Calculated properties

DFT-r2SCAN run on AgAl (Pm-3m) finished: volume = 16 Å³ per atom [experiment: AgAl (R-3m): volume = 17.18 Å³/atom (diffraction)]
PBE+D3 run on K2CrO4 (Pnma) finished: volume = 17 Å³ per atom [experiment: volume = 16.84 Å³/atom (diffraction)]
DFT-r2SCAN run on zinc orthotellurate (C2/c) finished: volume = 11 Å³ per atom
HSEsol run on IrRhPt10 (I4/mmm), at 3 GPa finished: volume = 14 Å³ per atom
r2SCAN+rVV10 run on Cs4La3NpS8 (R-3m) finished: volume = 32 Å³ per atom
PET-MAD-S 1.6 (machine-learned potential) run on SrAgSi3 (I4mm) finished: volume = 20 Å³ per atom
DFT-r2SCAN run on SrGaAlSe4 (P4/nbm) finished: volume = 27 Å³ per atom
MACE-MPA-0 (machine-learned potential) run on CdZnS2 (P3m1), under biaxial strain of +1% in the (0001) plane finished: volume = 23 Å³ per atom
DFT-r2SCAN run on HfCoGa2 (I4mm) finished: volume = 15 Å³ per atom [experiment: volume = 15.17 Å³/atom (diffraction)]
DFT-HSE06 run on Ag3Au3O4 (R-3m) finished: volume = 17 Å³ per atom
DFT-HSE06 run on CoCu2SiSe4 (I-42m) (remark: not the ground state) finished: volume = 21 Å³ per atom
PET-MAD-S 1.6 (machine-learned potential) run on LuHfZr2N (P4/mmm) finished: volume = 19 Å³ per atom